r2SCAN gives Ba2Sc2O5 (C2/c) a bulk modulus of 66 GPa.
HSE06 gives cubic NaHg₂UCl₆ (Fm3̄m) a calculated band gap of 1.29 eV.
r2SCAN predicts that Co4H (Pm-3m) has a density of 8.75 g/cm³, a cohesive energy of 4.17 eV/atom and a states at Fermi level of 0.61 per eV per atom.
r2SCAN gives tetragonal Sr₂MgPt₄Sb₃ (P4̄m2) a field gradient Vzz (Sr) of 0.93 ×10²¹ V/m², a field gradient's asymmetry (Sr) of 0.22, a quadrupole coupling size (Sr) of 6.84 MHz, a highest NQR line (Sr) of 1.14 MHz, a field gradient Vzz (Mg) of 0.84 ×10²¹ V/m² and a field gradient's asymmetry (Mg) of 0.00.
r2SCAN predicts that Rb2NaAgF6 (Fm-3m) has a mean spins with what they induce (Ag) of 2 μB.
r2SCAN gives monoclinic Ni₄CuAl₂ (P2₁/m) an energy of formation of -0.37 eV/atom.
TASK gives tetragonal CuHg₂GaTe₄ (I4̄2m) a hole mass (harmonic mean over directions) of 0.097 m_e.
PET-MAD-S 1.6 (machine-learned potential) predicts that tetragonal Sr₃AsFBr₂ (P4/mmm) (remark: without LO-TO splitting) has a top optical phonon of 199 cm-1.
r2SCAN gives Sc2Mg2Ag2AuZn (P-4m2) an electrons per atom (filled shells, Zn 3d) of 10 and a band centre from the Fermi level (filled shells, Zn 3d) of -7.34 eV.
r2SCAN predicts that cubic GaMo₄Te₄Se₄ (F4̄3m) has an other spins edge below the valence band top of 0.01 eV and an other spins edge above the conduction band bottom of 0.83 eV.
r2SCAN predicts that cubic TaMnFeGa (F4̄3m) has an absorption of a small sphere in water (400 to 700 nm) of 11 μm²/μm³ and an absorption of a small sphere in water (700 to 1350 nm) of 5.2 μm²/μm³.
HISS gives tetragonal ZrGeSb (P4/nmm) (remark: without LO-TO splitting) a top optical phonon of 225 cm-1.
r2SCAN+rVV10 predicts that La4AsTe3 (Cmmm) has a states at the Fermi level per eV per atom of its element (La 5d) of 0.75, a states at the Fermi level per eV per atom of its element (La 4f) of 0.15, a states at the Fermi level per eV per atom of its element (As 4s) of 0.003, a states at the Fermi level per eV per atom of its element (As 4p) of 0.054, a states at the Fermi level per eV per atom of its element (Te 5s) of 0.003 and a states at the Fermi level per eV per atom of its element (Te 5p) of 0.066.
r2SCAN+U gives tetragonal WSiO₄ (I4₁/amd) a net moment of 0.00 μB/atom.
r2SCAN gives chalcopyrite CuInSe2 (I-42d) a shear modulus of 23.4 GPa, a Young's modulus of 62.3 GPa, a Poisson ratio of 0.33, a density of 5.68 g/cm³, a hydrostatic bulk modulus of 61.3 GPa and a universal anisotropy index of 0.98. As measured, CuInSe2 (I-42d) has a shear modulus of 21.81 GPa (polycrystal, 295 K, from pulse-echo speeds of sound), a Young's modulus of 68.8 GPa (chalcopyrite, ultrasound), a Poisson's ratio of 0.35 (polycrystal, 295 K, from pulse-echo speeds of sound), a density of 5.75 g/cm³ and a bulk modulus of 62 GPa (chalcopyrite).
PBEsol gives orthorhombic ordered Ge₀.₂₅Si₀.₇₅O₂ (Pmmm) (remark: without LO-TO splitting) a top optical phonon of 913 cm-1.
PBEsol gives half-Heusler MnIrSb a phonon-limited resistivity at 300 K of 48.0 μΩ cm.
r2SCAN+rVV10 predicts that cubic Fr₂KYbI₆ (Fm3̄m) has a sizes of spin moments (with spin-orbit coupling, Yb) of 0.61 μB.
r2SCAN+U+rVV10 predicts that KMgCoCl5 (C2/c) has an electrons per atom (filled shells, K 3p) of 6.0, a band centre from the valence band top (filled shells, K 3p) of -11.27 eV, an electrons per atom (filled shells, Co 3d) of 7.2, a band centre from the valence band top (filled shells, Co 3d) of -2.68 eV, an electrons per atom (filled shells, Cl 3p) of 5.7 and a band centre from the valence band top (filled shells, Cl 3p) of -1.60 eV.
G0W0@r2SCAN predicts that rock-salt TaC (Fm3̄m) has a lifetime of electrons at 2 eV by G0W0 of 11.9 fs, an inelastic mean free path of electrons at 2 eV by G0W0 of 10.6 nm, an inelastic mean free path of electrons at 5 eV by G0W0 of 2.2 nm, a lifetime of holes at 2 eV by G0W0 of 14.6 fs and an inelastic mean free path of holes at 2 eV by G0W0 of 9.4 nm.
r2SCAN+rVV10 predicts that tetragonal In₁₅Bi₄Sb (P4/mmm) has a nearest neighbours (In–Bi) of 3.29 Å, a nearest neighbours (In–In) of 3.29 Å and a nearest neighbours (In–Sb) of 3.29 Å.
r2SCAN+rVV10 gives YScIn2Te4 (P2/m) an elastic constant (C44) of 32.1 GPa, an elastic constant (C55) of 31.7 GPa, an elastic constant (C66) of 24.3 GPa, an elastic constant (C15) of -13.3 GPa, an elastic constant (C25) of 13.5 GPa and an elastic constant (C35) of 0.0 GPa.
r2SCAN predicts that orthorhombic ScNiB₃ (Cmcm) has a resistivity times mean free path along worst axis of 34.2 ×10⁻¹⁶ Ω m².
vdW-DF gives hexagonal Au₂Pb₃ (P6₃/mmc) (under biaxial strain of +1% in the (0001) plane) a volume of 30.1 Å³/atom.